First-principles data

formula; space group; system; method; result; observed
orthorhombic yttrium iron rhodium boride Y2Fe4RhB4; Fmmm; -; r2SCAN meta-GGA; "magnetisation μ_0M 0.018 T; spin polarization P at the Fermi energy 6 %"; -
BiGaO3(100) covered by AlN(11-20), coincidence cell 3; -; -; r2SCAN+rVV10; "ideal work of separation (W_sep) 3.05 J m-2; d_min (film–substrate) 1.75 angstrom; interface dipole -0.281 eV"; -
hexagonal Ba-Rh-Ni compound BaRh3Ni2; P6/mmm; -; SG4; density of electronic states g(E) within roughly 0.2 eV on either side of the Fermi level 1.260 states/eV per atom; -
cubic chromium aluminum germanide Cr6AlGe; Pm-3; -; r2SCAN meta-GGA; "Ge 4p PDOS per atom integrated over occupied states 3.1; E_F-referenced center of mass of the occupied Ge 4p partial DOS -4.13 eV"; -
Bi2WO6; Aea2; at 8 GPa; DFT (PBEsol); volume 12.6 Å³ per atom; Bi2WO6 (Pca21) at ambient pressure: volume = 13.53 Å³/atom (296 K, diffraction)
orthorhombic manganese iron silicide Mn5Fe5Si6; Amm2; -; r2SCAN meta-GGA; rigidity modulus 80 GPa; -
monoclinic Ag-Al compound Ag4Al3; C2/m; -; r2SCAN meta-GGA; ρλ along the worst axis 13.9 ×10⁻¹⁶ Ω m²; -
B20 manganese monosilicide; -; (110) biaxial strain, ε = +1%; AM05; magnetization M 0.46 μ_B/atom; unstrained MnSi (P213): saturation moment per atom = 0.2 μB (magnetization measurement)
tetragonal titanium selenide Ti5Se4(101) slab; I4/m; 12.9 Å slab; MACE-MPA-0 (machine-learned potential); surface formation energy 1.17 J m-2; -
trigonal EuSnSbO6; P312; -; r2SCAN meta-GGA; Eu magnetic moment 5.97 μB; -
tetragonal Hf-Ir-Zn compound Hf3Ir2Zn; P4/mmm; -; r2SCAN meta-GGA; "unscreened free-carrier plasma energy ħω_p 4.90 eV; minimum unscreened plasma energy over polarizations 3.14 eV; first (lowest) plasmon energy 16.22 eV; Q_LSP (−ε′/ε″) at 633 nm 0.19; total solar absorptance of an opaque surface 41 %; visible light transmittance of a 10 nm film 26 %"; -
rhombohedral HfNb(PO4)3; R3c; -; r2SCAN meta-GGA; "ab-plane effective electron mass 3.5 m_0; m_e*[001] 3.0 m_0"; -
triclinic C36H30I2P2Pd; P-1; -; r2SCAN+rVV10; "energy above the ground-state hull 164 meV atom⁻¹; atomisation energy per atom 5.10 eV/atom; ρ 1.85 g cm⁻³; formation energy E_f calculated with spin–orbit coupling (SOC) -0.001 eV/atom"; -
tetragonal tantalum gallium phosphide Ta5GaP2; I4/mcm; -; r2SCAN meta-GGA; "plasma energy 4.28 eV; RMS Fermi velocity 5.18 ×10⁵ m/s; λ × ρ_0 14.6 ×10⁻¹⁶ Ω m²; lowest free-carrier plasma energy 4.24 eV; maximum plasma energy ħω_p 4.35 eV; ρ × λ (best axis) 14.0 ×10⁻¹⁶ Ω m²"; -
powellite (calcium molybdate); -; -; r2SCAN meta-GGA; "ρ 4.27 g cm⁻³; ΔE vs. competing phases -186 meV atom⁻¹; atomisation energy per atom 5.93 eV/atom"; density = 4.35 g/cm³
monoclinic Sr-Zn-Ga compound Sr3ZnGa3; C2/m; -; r2SCAN meta-GGA; volume 27.7 Å³ per atom; -